Calculated properties

A neutral P-on-As antisite (site 1 of 2) in Sc6As3PS2 (C2/m) (36-atom cell, from the pure elements) was studied in HSE06 (remark: doubtful: it includes the strain energy of another functional's geometry), where its E_f equals -0.26 eV. Within r2SCAN+U, CaNiTi2O6 (C2/c) is found to have a local magnetic moment on Ni of 1.68 Bohr magnetons. Within r2SCAN, Sr5(PO4)3Cl (P63/m) (at 300 K) is found to have a grain-interior phonon thermal conductivity parallel to a at 100 nm grain size of 1.0 W/(m K), a lattice thermal conductivity along the b axis within a single 100 nm grain of 1.0 W/(m K) and a lattice thermal conductivity κL of an individual 100 nm crystallite along the c axis of 1.2 W/(m K). Within r2SCAN, Cu3Si (P63/mmc) is found to have an EFG Vzz (Cu) of -1.18 ×10²¹ V/m², a Cu-site field-gradient asymmetry parameter of 0.12, an absolute value of eQV_zz/h at the copper nucleus of 6.28 MHz, a highest zero-field quadrupole resonance frequency of the Cu nuclei of 3.15 MHz, an EFG Vzz (Si) of -0.15 ×10²¹ V/m² and a Si-site field-gradient asymmetry parameter of 0.00. Within r2SCAN, Mg2Pd2InGa (Pmc21) is found to have a volume-specific absorption cross-section σ_abs/V of a small sphere in H₂O (400–700 nm) of 19 μm²/μm³ and a volume-specific absorption cross-section σ_abs/V of a small sphere in H₂O (700–1350 nm) of 3.9 μm²/μm³. Within r2SCAN, monoclinic sodium bromite (#14) is found to have a slope of Eg versus pressure of -62.5 meV/GPa, a computed volume deformation potential of the band gap aV of 1.23 eV, a computed rate of change of the minimum vertical gap with the natural logarithm of volume of 0.45 eV and a K of 19.6 GPa. A (100)-oriented surface of orthorhombic Rh3In (#59) (d_slab = 6.8 Å) was studied in LDA, where its N(E) within ~0.2 eV of EF equals 1.366 states/eV per atom. Within r2SCAN, a (111)-oriented surface of monoclinic Ba2(SO5)(SO3) (#6) (remark: perhaps lowered by a distortion) is found to have a surface energy σ of 0.30 J/m2. A (11-20)-oriented surface of rhombohedral CaPdCuZn (#160) (d_slab = 8.5 Å) was studied in r2SCAN+D3(BJ), where its surface energy σ equals 1.35 J/m2. Within r2SCAN+rVV10, ZnSnSbAs (R3m) (at 600 K) is found to have a median free path of the heat carriers of 52 nm, a median speed of heat-carrying phonons of 1.9 km/s and a median lifetime of the phonons responsible for heat conduction of 32 ps. Within r2SCAN+rVV10, a Zr3GeO8(001) [I-42m]/Ba2HfS4(001) [I4/mmm] stack is found to have an ideal work of separation (W_sep) of 0.80 J/m2, a d_min (film–substrate) of 2.79 Å and an interface dipole of 1.43 eV. Within r2SCAN, NiAuZn2 (P4/mmm) is found to have an interband contribution to ε2 at 0.5 eV of 54, an interband contribution to ε2 at 0.75 eV of 15, an interband contribution to ε2 at 1 eV of 7.6, an interband contribution to ε2 at 1.25 eV of 7.5, an interband contribution to ε2 at 1.5 eV of 9.2 and an interband contribution to ε2 at 2 eV of 7.3. Within vdW-DF2, Mg3BN3 (P4/mmm) (+0.5% uniaxial strain along [001]) is found to have a volume of 11.5 Å³/atom. Experiment gives unstrained Mg3BN3 (P63/mmc) a volume of 12.46 Å³/atom (diffraction). Within r2SCAN, orthorhombic LaPd2Au3 (#44) is found to have a K0 of 129 GPa. a CsPbF3(110) [Pm-3m]/SrTiO3(110) [Pm-3m] stack was studied in r2SCAN+rVV10, where its ideal work of separation (W_sep) equals 1.02 J/m2, its d_min (film–substrate) equals 2.03 Å and its interface dipole equals -1.16 eV. a PdHg(101) [P4/mmm]/V2O5(001) [P21/m] stack was studied in r2SCAN+rVV10, where its d_min (film–substrate) equals 2.10 Å and its interface dipole equals -2.58 eV. orthorhombic KCuMnSe2S (#63) was studied in r2SCAN, where its volume equals 21.7 Å³/atom. Within r2SCAN, the Ag3Ga/amorphous Al2O3 interface (remark: a learned potential made the glass) is found to have a work function Φ of the detached electrode of 4.12 eV and an unrelaxed W_sep of 0.649 J/m2. triclinic RbBa2MnCl8 (#2) was studied in r2SCAN+U+rVV10, where its Cl 3p orbital occupancy per atom equals 5.7 and its chlorine 3p band centre (filled states only, valence band top at zero) equals -1.72 eV. NbRhSn half-Heusler was studied in r2SCAN (remark: without LO-TO splitting), where its highest phonon wavenumber at q = 0 (without LO–TO splitting) equals 221 1/cm. Conduction-band electrons in ferroelectric lithium tantalate was studied in HSE06+SOC, where its Seebeck coefficient at 600 K and a carrier concentration of 1e+18 cm⁻³ equals -769 μV/K, its Seebeck coefficient at 600 K and a carrier concentration of 1e+19 cm⁻³ equals -570 μV/K, its Seebeck coefficient at 600 K and a carrier concentration of 1e+20 cm⁻³ equals -374 μV/K and its Seebeck coefficient at 600 K and a carrier concentration of 1e+21 cm⁻³ equals -188 μV/K. Within r2SCAN, hexagonal Ta4GeC2As (#187) is found to have a CIE L* of 78, a color coordinate a* of 6, a b* value of 5 and a chroma C* of 7. monoclinic SiBr2F10 (#14) was studied in r2SCAN+rVV10, where its electron effective mass for density of states calculations equals 2.5 m₀, its conduction band effective density of states Nc at 300 K equals 1e+20 cm⁻³, its energy separation to the next conduction band equals 0.00 eV, its effective mass of a hole (m*h) equals 19 m₀, its mdh* equals 22 m₀ and its Nv at 300 K equals 2.5e+21 cm⁻³. Within HSE06, fergusonite LuNbO4 (C2/c) is found to have a formation energy of -3.25 eV/atom.